DFT results

DFT (r2SCAN) predicts that ScTi4Fe5 in P4/mmm has a resistivity times mean free path along worst axis of 26.8 ×10⁻¹⁶ Ω m².

Measurements on Mo2B (I4/mcm) find a volume of 12.15 Å³/atom (diffraction). r²SCAN+rVV10 gives tetragonal dimolybdenum boride a volume of 12.1 Å³ per atom.

WC gives CuCrO2 in P63/mmc (spins up-down-up-down) a net magnetic moment of 0.00 μB per atom.

As measured, Ag2GeS3 (Cmc21) has a volume of 22.06 Å³/atom (diffraction). vdW-DF2 predicts that Ag2GeS3 in #36 has a volume of 25.4 Å³ per atom.

DFT (r2SCAN) predicts that TaCrGe in #189 has a calculated band gap with spin-orbit coupling of 0.00 eV.

r²SCAN+rVV10 predicts that I4/mmm indium(101) deposited on Fm-3m holmium arsenide (100) has a work of separation of 0.875 J/m², a shortest distance across of 2.82 Å and a contact potential of -0.0938 eV.

GIPAW in r²SCAN-L, on the structure from r²SCAN gives θ-alumina in #12 (element: Al) a mean shift of ²⁷Al of 46 ppm and a largest span of ²⁷Al's shielding of 16 ppm.

DFT (r2SCAN) gives SrMgZnSn2 in #119 a quadrupole coupling size (Mg) of 3.35 MHz, a highest NQR line (Mg) of 1.01 MHz, a field gradient Vzz (Zn) of -0.87 ×10²¹ V/m², a field gradient's asymmetry (Zn) of 0.00, a quadrupole coupling size (Zn) of 2.56 MHz and a highest NQR line (Zn) of 0.768 MHz.

PBEsol+DMFT predicts that VMo in #221 has a largest lasting moment of a d shell in the paramagnet of 0.114 μB, a largest instantaneous moment of a d shell of 1.807 μB and a mass enhancement of the quasiparticles of 1.155.

SevenNet-l3i5 (machine-learned potential) predicts that Ag2Zn5Al in #55 has a volume of 16.0 Å³ per atom.

DFT (r2SCAN) gives LaSc3Co in #221 an interband ε2 (0.5 eV) of 63, an interband ε2 (0.75 eV) of 41, an interband ε2 (1 eV) of 26, an interband ε2 (1.25 eV) of 15, an interband ε2 (1.5 eV) of 17 and an interband ε2 (2 eV) of 22.

DFT (r2SCAN) predicts that YCu6O8Cl in #225 has an electrons per atom (filled shells, Y 4d) of 1.1, a band centre from the Fermi level (filled shells, Y 4d) of -4.53 eV, an electrons per atom (filled shells, Cu 3d) of 9.2, a band centre from the Fermi level (filled shells, Cu 3d) of -2.99 eV, an electrons per atom (filled shells, Cl 3p) of 5.7 and a band centre from the Fermi level (filled shells, Cl 3p) of -2.41 eV.

r²SCAN's bands fitted to HSE06's (with spin-orbit coupling) predicts that ZrIBr in #8 (temperature: 900, bands: hse06, doping: 19) has a band gap of the bands used, in HSE06 with spin-orbit coupling, negative for an overlap of 0.94 eV.

r²SCAN+D3(BJ) predicts that BSeCl in #38 (+1% uniaxial strain along [010]) has a lowest optical phonon at the zone centre (negative if imaginary) of 63.34 cm⁻¹.

DFT (r2SCAN) gives CaNi4Sb12 in #204 a mean Bader basin volume (Ca) of 15.3 Å³, a mean Bader basin volume (Ni) of 14.1 Å³ and a mean Bader basin volume (Sb) of 27.2 Å³.

r²SCAN+U gives NiIrO4 in #13 an elastic constant (C44) of 99.4 GPa, an elastic constant (C55) of 102 GPa, an elastic constant (C66) of 113 GPa, an elastic constant (C15) of 19.4 GPa, an elastic constant (C25) of 9.6 GPa and an elastic constant (C35) of 8.2 GPa.